DFT results

We ran r2SCAN on Sc₂Zr₃TaN₆ [C2/m, no. 12] and found that its Ta–N nearest-neighbor distance is 2.21 Å, its Sc–N nearest-neighbor distance is 2.23 Å and its Zr–N nearest-neighbor distance is 2.28 Å.
We ran r2SCAN+rVV10 on C₂₂H₁₄N₈O₁₄ [P-1, no. 2] and found that its valence-band separation Ev1 − Ev2 is 0.02 eV.
We ran r2SCAN on Zn₅Se₄S [R3m, no. 160] and found that its computed minimum direct band gap is 1.88 eV. As measured, ZnS0.2Se0.8 (P63mc) has a band gap of 2.84 eV (nanostructure, UV-vis absorption edge).
We ran r2SCAN+SOC on HgBeTe₂ [Cm, no. 8] (remark: The undoped crystal's own electrons and holes change the coefficient by 10 μV/K or more up to 10¹⁸ per cm³ at 900 K, and the second set's often at heavier doping and lower temperature too. Those values hang on the gap, and on giving electrons and holes the same relaxation time. r2SCAN usually makes a gap too narrow. HSE06 gives these bands a gap of 1.37 eV) and found that its carrier concentration n = p in the undoped material at 600 K is 2e+15 cm⁻³ and its carrier concentration n = p in the undoped material at 900 K is 1.2e+17 cm⁻³.
We ran HSE06 on a lanthanum atom occupying an aluminum site (La_Al) in non-crystalline O₆₀Al₄₀ (mean over sites) (remark: this method missed its lab check; a learned potential made the glass; only 3 of 6 sites gave a value) and found that its vertical trap level above the valence band edge for q = +1 → 0 is 2.59 eV, its +1 → 0 charge transition level below the conduction band bottom, atoms fixed in the relaxed structure of charge state +1 is 2.91 eV, its vertical trap level above the valence band edge for q = -1 → 0 is 3.98 eV and its -1 → 0 charge transition level below the conduction band bottom, atoms fixed in the relaxed structure of charge state -1 is 1.53 eV.
When SrAuGe [P-6m2, no. 187] is calculated with r2SCAN, the Sr 4d PDOS at EF (states/eV/Sr atom) is 0.33, the Au 5d PDOS at EF (states/eV/Au atom) is 0.13, the Ge 4s PDOS at EF (states/eV/Ge atom) is 0.024 and the Ge 4p PDOS at EF (states/eV/Ge atom) is 0.84.
We ran HSE06+SOC on p-type transport in wurtzite-derived Zn₃MoN₄ and found that its maximum power factor per unit relaxation time (PF/τ) at room temperature is 7.4 ×10¹⁰ W/(m K² s), its maximum power factor per unit relaxation time (PF/τ) at 600 K is 19 ×10¹⁰ W/(m K² s) and its maximum power factor per unit relaxation time (PF/τ) at 900 K is 28 ×10¹⁰ W/(m K² s).
When CuZnRuO4 [Imma] is calculated with r2SCAN+U, the net magnetic moment μ is 0.29 μB/atom.
We ran r2SCAN on K₂ThF₆ [P-62m, no. 189] and found that its refractive index n⊥ for polarisation normal to c is 1.491 and its index of refraction for c-polarized light is 1.527. In experiments on K2ThF6 (phase not stated), the refractive index is 1.463 (at 589 nm, least principal value) and the refractive index is 1.488 (at 589 nm, middle principal value).
When Ni₂Cu₂Al [I4/mmm, no. 139] (+2% biaxial strain in the (001) plane, other dimensions held) is calculated with PET-OMat-S (machine-learned potential), the minimum optical phonon frequency ω_min at the Γ point (imaginary modes negative) is 144.6 1/cm.
When rocksalt PbSe is calculated with HSE06+SOC, the thermopower S (undoped, T = 300 K) is -6 μV/K, the thermopower S (undoped, T = 600 K) is -8 μV/K and the thermopower S (undoped, T = 900 K) is -5 μV/K.
When CaGe₂As₂ [R-3m, no. 166] is calculated with r2SCAN, the compression modulus is 52 GPa.
We ran r2SCAN on RuIn₃ [P4₂/mnm, no. 136] and found that its shear modulus is 53.6 GPa, its modulus of elasticity is 135 GPa, its Poisson's ratio σ is 0.26, its density is 8.22 g/cm3, its bulk modulus of elasticity is 93.6 GPa and its universal elastic anisotropy index is 0.42.
We ran r2SCAN on AlB₃N₄ [P-43m, no. 215] (at 4 GPa) and found that its minimum optical phonon frequency ω_min at the Γ point (imaginary modes negative) is 474.3 1/cm, its mean phonon thermal conductivity κph at a temperature of 300 K is 150.6 W/(m K) and its κl,avg (300 K, no isotope scattering) is 159.8 W/(m K).
When BeO [F-43m] is calculated with HSE06+BSE, the electron–hole binding energy of the lowest direct excitonic state is 0.631 eV and the refractive index at 589 nm including excitonic effects is 1.726. Measurements on BeO (hexagonal, P63mc) find a refractive index of 1.72 (at 589 nm). Measurements on BeO (wurtzite, P63mc) find an exciton binding energy of 175 meV, or 0.175 eV.
When LaNi₄P₂ [P4₂/mnm, no. 136] is calculated with r2SCAN, the ΔEf is -0.73 eV atom⁻¹.